DFT results

Formula & Symmetry & System & Theory & Remark & Result & observed \\
\hline
La2SbSe(10-17) surface & #166 & - & r2SCAN & - & surface energy 0.73 J/m2 & - \\
MgSiO3 & P-1 & - & r2SCAN & - & calculated band gap 5.17 eV & MgSiO3 (enstatite, Pbca): band gap 8.8 eV (300 K, normal-incidence specular reflectance) \\
Cu2Tl3Br2Cl5 & #139 & - & HSE06 & - & calculated band gap 0.22 eV & - \\
orthorhombic Mo3Sc2O12 & - & scandium-on-molybdenum antisite, Wyckoff position 8d at (0.14, 0.4, 0.38) & HSE06 & further charges may be stable & transition level above valence band (+2/0) 2.18 eV; transition level below conduction band (+2/0) 2.96 eV; transition level above valence band (0/-1) 3.01 eV; transition level below conduction band (0/-1) 2.13 eV; transition level above valence band (-1/-3) 3.26 eV; transition level below conduction band (-1/-3) 1.88 eV & - \\
ordered Mg0.5Hg0.5Se & #11 & - & r²SCAN+rVV10 & - & isochoric specific heat at 298 K 0.249 J/(g K) & - \\
V3CuO8 & #2 & - & r2SCAN & - & net magnetic moment 0.00 μB/atom & - \\
CrZnLa2O6(11-20) surface & #148 & thickness t = 11.1 Å & HSEsol & - & calculated band gap 2.04 eV & - \\
Au(111) on top of LaZn(111) & - & - & r²SCAN+rVV10 & - & shortest distance across 2.49 Å & - \\
vacancy-ordered double perovskite HfCs2Cl6 & - & - & r²SCAN+rVV10 & - & calculated band gap 4.59 eV & optical gap 5.6 eV (powder, photoluminescence excitation maximum of the intrinsic 375 nm emission) \\
Al3ZnPd3Co2 & #107 & - & r2SCAN & - & density 8.07 g/cm³; energy above competing phases 51 meV/atom; cohesive energy 4.39 eV/atom; states at Fermi level 0.50 per eV per atom & - \\
CoMg2Ba & #63 & - & r2SCAN & doubtful: it includes the strain energy of another functional's geometry & formation energy 0.18 eV/atom & - \\
Cu2HfTe2S & C2/m & - & r2SCAN & - & volume 23.2 Å³/atom & - \\